Computed values

Sc5Ru4In (P4/mmm)
functional: PBEsol+DMFT
Sommerfeld constant: 14.31 mJ/(mol K²)

Zr4CoNiAs2 (No. 6)
functional: r2SCAN meta-GGA
energy above the convex hull: 7 meV/atom
E_coh: 5.62 eV/atom
total density of states (TDOS) at E_F: 0.51 per eV per atom
Sommerfeld constant without mass enhancement: 9.52 mJ/(mol K²)
density: 7.42 g/cc

AgPd(SO4)2 (No. 12)
functional: r2SCAN meta-GGA
heat capacity at 50 K and constant volume: 49 J/(mol K)
heat capacity at 100 K and constant volume: 100 J/(mol K)
heat capacity at 200 K and constant volume: 162 J/(mol K)
heat capacity at 298 K and constant volume: 203 J/(mol K)
heat capacity at 600 K and constant volume: 260 J/(mol K)
heat capacity at 1000 K and constant volume: 283 J/(mol K)

YAu2Si (Cmcm)
functional: r2SCAN meta-GGA
energy above the convex hull: 45 meV/atom
E_coh: 4.62 eV/atom
total density of states (TDOS) at E_F: 0.36 per eV per atom
Sommerfeld constant without mass enhancement: 3.36 mJ/(mol K²)
density: 11.15 g/cc
E_form (SOC): -0.734 eV/atom

Mg3Mn2O8 (No. 64)
functional: r²SCAN+U
vibrational entropy at 50 K: 6 J/(mol K)
vibrational entropy at 100 K: 36 J/(mol K)
vibrational entropy at 200 K: 126 J/(mol K)
vibrational entropy at 298 K: 209 J/(mol K)
vibrational entropy at 600 K: 398 J/(mol K)
vibrational entropy at 1000 K: 554 J/(mol K)

CeRhSi3 (No. 107)
functional: r2SCAN meta-GGA
energy above the convex hull: 0.0 meV/atom
E_coh: 5.54 eV/atom
total density of states (TDOS) at E_F: 0.41 per eV per atom
Sommerfeld constant without mass enhancement: 4.80 mJ/(mol K²)
density: 6.22 g/cc
observed: Sommerfeld coefficient = 110 mJ/(mol K²)

La2Ge2Se (No. 166)
functional: r²SCAN+rVV10
energy above the convex hull: 7 meV/atom
E_coh: 5.25 eV/atom
total density of states (TDOS) at E_F: 0.39 per eV per atom
Sommerfeld constant without mass enhancement: 4.60 mJ/(mol K²)
density: 6.49 g/cc

SrCu9Au4 (No. 140)
functional: r²SCAN, harmonic, at constant volume
isochoric heat capacity at 298 K from r2SCAN harmonic lattice dynamics: 336 J/(mol K)